formula & space group & system & method & remark & result & experiment \\
\hline
Rh$_2$InSi & Pmmn & - & r2SCAN & - & volume 16 Å³ per atom & - \\
La$_3$C & R-3m & - & MACE-MPA-0 (machine-learned potential) & - & bulk modulus 29 GPa & - \\
R-3m LiPb(10-11) on I4/mmm WSi2(001) & - & - & r²SCAN+rVV10 & - & work of separation 1.56 J/m²; shortest distance across 2.69 Å; contact potential -0.48 eV & - \\
C$_4$H$_4$O$_2$ & P2$_1$ & +1% biaxial strain in the (001) plane & rVV10 & - & volume 10 Å³ per atom & unstrained C4H4O2 (P21): volume = 10.63 Å³/atom (190 K, diffraction) \\
KAgAlF$_6$ & C2 & - & r2SCAN & - & field gradient Vzz (K) -1.18 ×10²¹ V/m²; field gradient's asymmetry (K) 0.41; quadrupole coupling size (K) 1.71 MHz; highest NQR line (K) 0.880 MHz; field gradient Vzz (Ag) -23.6 ×10²¹ V/m²; field gradient's asymmetry (Ag) 0.35 & - \\
cubic antiperovskite Ca$_3$PN(110)/cubic InP(110) interface & - & - & r²SCAN+rVV10 with HSE06 band edges & - & valence offset (film less substrate) 0.725 eV; conduction offset (film less substrate) 0.961 eV & - \\
Cu$_2$MgGeTe$_4$ & I-42m & mobile electrons & r²SCAN+SOC & The undoped crystal's own electrons and holes change the coefficient by 10 μV/K or more up to 10¹⁸ per cm³ at 300 K, up to 10¹⁹ at 600 K and up to 10²⁰ at 900 K, and the second set's often at heavier doping and lower temperature too. Those values hang on the gap, and on giving electrons and holes the same relaxation time. r2SCAN usually makes a gap too narrow. HSE06 gives these bands a gap of 0.71 eV & highest power factor over relaxation time (300 K) 5.0 ×10¹⁰ W/(m K² s); highest power factor over relaxation time (600 K) 13 ×10¹⁰ W/(m K² s); highest power factor over relaxation time (900 K) 23 ×10¹⁰ W/(m K² s) & - \\
CaNiPt3B & Cmmm & - & r2SCAN & - & nearest neighbours (Pt–B) 2.17 Å; nearest neighbours (Ni–Pt) 2.57 Å; nearest neighbours (Ca–Ni) 3.10 Å; nearest neighbours (Ca–Pt) 3.10 Å & - \\
ZnIn2S4 & P63mc & sheet, 1 layer & LDA & - & cleavage energy 0.4 J/m² & - \\
Au$_2$SnS$_3$ & Cmc2$_1$ & - & r²SCAN+rVV10 & - & calculated least direct gap 1.42 eV; calculated band gap with spin-orbit coupling 1.32 eV & - \\
Fr$_3$NpF$_7$ & Cm & - & r²SCAN+U & - & magnetisation 0.12 T & - \\
KHO & Cmc2$_1$ & - & mBEEF & - & volume 14 Å³ per atom & KHO (P21/c): volume = 14.04 Å³/atom (diffraction) \\